We ran PET-OMAD-S (machine-learned potential) on zinc-blende BeS and found that its volume is 14.2 Å3/atom.
As measured, Na (Im-3m) has a volume of 37.71 Å³/atom (5 K, diffraction). When Na [Im-3m] is calculated with PW91, the volume is 36.4 Å3/atom.
In experiments on Lu (P63/mmc), the volume is 29.69 Å³/atom (diffraction). We ran GGA-PBE on hcp Lu and found that its volume is 29.1 Å3/atom.
In the lab, K2SiF6 (Fm-3m) at ambient pressure shows a volume of 14.99 Å³/atom (diffraction). When cubic K2SiF6 [Fm-3m] (at 6 GPa) is calculated with LDA, the volume is 11.3 Å3/atom.
When Pr4MgMn3O12 [P-1] is calculated with r²SCAN, the volume is 11.7 Å3/atom.
We ran r²SCAN on SrMnAsF [P4/nmm] and found that its volume is 19.4 Å3/atom.
We ran r2SCAN+D4 on Mo2PoO8 [P3m1] and found that its volume is 14.4 Å3/atom.
Measurements on unstrained ZrC (Fm-3m) find a volume of 12.98 Å³/atom (298 K, diffraction). When rock-salt ZrC [Fm-3m] ((001) in-plane biaxial strain of +3%) is calculated with r²SCAN, the volume is 13.7 Å3/atom.
As measured, Gd(OH)3 (P63/m) has a volume of 9.00 Å³/atom (diffraction). When Gd(OH)3 [Cmc21] is calculated with r2SCAN+rVV10, the volume is 8.6 Å3/atom.
We ran GGA-PBE on CdZn2Se3 [I-4m2] and found that its volume is 25.5 Å3/atom.
Experiment gives ZnV2O6 (C2) a volume of 11.07 Å³/atom (diffraction). When brannerite-type ZnV2O6 [C2/m] is calculated with r2SCAN+rVV10, the volume is 10.8 Å3/atom.
When BaSr2NiO4 [Immm] is calculated with r2SCAN+U+rVV10, the volume is 15.6 Å3/atom.
Measurements on OsO2 (P42/mnm) find a volume of 10.75 Å³/atom (diffraction). When OsO2 [P42/mnm] is calculated with GGA-PBEsol, the volume is 10.5 Å3/atom.
When AgAuS [Cmcm] is calculated with GGA-PBE (remark: doubtful: it relaxed to a cell whose proportions differ from the given one's by over 8%), the volume is 23.4 Å3/atom.
We ran r²SCAN on KSmHf2O6 [Pmn21] and found that its volume is 13.3 Å3/atom.
When Re2Al [I4/mmm] is calculated with r²SCAN, the volume is 14.2 Å3/atom.
We ran GGA-PBEsol on GaAlP2 [P3m1] and found that its volume is 20.3 Å3/atom.
In experiments on TlSbTe2 (R-3m), the volume is 32.93 Å³/atom (diffraction). When TlSbTe2 [R-3m] is calculated with GGA-PBEsol, the volume is 32.4 Å3/atom.
We ran r²SCAN on Cu2Al3 [P-3m1] ((0001) in-plane biaxial strain of -1%) and found that its volume is 14.3 Å3/atom.
Experimentally, unstrained V3Ge (Pm-3n) has a volume of 13.48 Å³/atom (diffraction). We ran PET-OMAD-S (machine-learned potential) on A15 V3Ge ((001) in-plane biaxial strain of -3%) and found that its volume is 12.6 Å3/atom.
Experiment gives RuAs2 (Pnnm) a volume of 16.61 Å³/atom (diffraction). When marcasite-type RuAs2 [Pnnm] is calculated with rSCAN, the volume is 16.9 Å3/atom.
We ran GGA-PBE on Li2YGa [Pmma] and found that its volume is 21.7 Å3/atom.
Experiment gives unstrained Mo (Im-3m) a volume of 15.58 Å³/atom (diffraction). When Mo ((001) in-plane biaxial strain of -0.8%) is calculated with GGA-PBEsol, the volume is 15.2 Å3/atom.
When Be2B3P7O24 [P-4] is calculated with r2SCAN+rVV10, the volume is 13.8 Å3/atom.